Calculated properties

With hybrid DFT (HSE06), we obtain for KTlCl4 in I41/a (+3% biaxial strain in the (100) plane) a volume of 33.3 Å³/atom. Experimentally, unstrained KTlCl4 (I41/a) has a volume of 30.33 Å³/atom (diffraction).

With vdW-DF2, we obtain for Al$_4$Ga$_2$N$_3$As$_3$ in P3m1 a volume of 17.8 Å³/atom.

With DFT (r2SCAN), we obtain for ZrCa$_2$F$_8$ in I-42m a volume of 13.8 Å³/atom.

Calculations on Hf3Zr3GeBi2 in P3 (2 + 2 superlattice) with DFT (r2SCAN) yield a volume of 22.4 Å³/atom.

Calculations on ZrRh4Ga3 in R-3m with DFT (r2SCAN) yield a volume of 14.6 Å³/atom.

With DFT (r2SCAN), we obtain for GaAgAu$_2$ in P4/mmm a volume of 17.1 Å³/atom.

With DFT (r2SCAN), we obtain for Pd2MoO6 in P42/mnm a volume of 11.2 Å³/atom.

With r2SCAN+U, we obtain for NpIn$_2$RbCl$_6$ in R3 a volume of 35.5 Å³/atom.

With DFT (PBEsol), we obtain for Fe$_{16}$RuCo in C2/m a volume of 10.1 Å³/atom.

Calculations on Ag2ZnIn in R3m with DFT (PBEsol) yield a volume of 18.8 Å³/atom.

Calculations on Ag$_7$Mg in Fm-3m with revTPSS yield a volume of 16.8 Å³/atom.

With r2SCAN+U, we obtain for MnSeO$_3$ in Pnma a volume of 12.4 Å³/atom. As measured, it has a volume of 12.33 Å³/atom (diffraction).

With PET-OMat-S (machine-learned potential), we obtain for Sb$_2$O$_3$ in P6$_3$mc (pressurized to 12 GPa) a volume of 12.8 Å³/atom. Measurements on Sb2O3 (Fd-3m) at ambient pressure find a volume of 17.34 Å³/atom (diffraction).

Calculations on B2 IrSc in Pm-3m with MS2 yield a volume of 16.4 Å³/atom. Measurements on it find a volume of 16.48 Å³/atom (diffraction).

With SevenNet-l3i5 (machine-learned potential), we obtain for NaRb$_5$H$_6$ in P-62m a volume of 25.1 Å³/atom.

Calculations on Na2LiFeN2 in Ibam with r2SCAN+rVV10 yield a volume of 15.8 Å³/atom.

Calculations on Zn$_2$PdMg$_3$ in P4/mmm with DFT (r2SCAN) yield a volume of 16.7 Å³/atom.

With DFT (r2SCAN), we obtain for GdCu4Ag in F-43m a volume of 15.0 Å³/atom.

Calculations on C$_{16}$H$_{11}$IO in P1 with rVV10 yield a volume of 10.8 Å³/atom.

With DFT (r2SCAN), we obtain for In$_3$CuCa$_2$ in P3m1 a volume of 25.0 Å³/atom.

Calculations on a statistically disordered mixed crystal of Ti$_2$Al$_{0.5}$Sn$_{0.5}$C in P6$_3$/mmc with DFT (r2SCAN) yield a volume of 14.3 Å³/atom.

Calculations on Cs3Ca2F7 in I4/mmm with DFT (r2SCAN) yield a volume of 20.2 Å³/atom.

Calculations on Cd$_2$Ge$_2$AsP$_3$ in C2 with DFT (r2SCAN) yield a volume of 23.1 Å³/atom.

With DFT (r2SCAN), we obtain for Sn$_2$AlLa$_2$ in Immm a volume of 28.9 Å³/atom.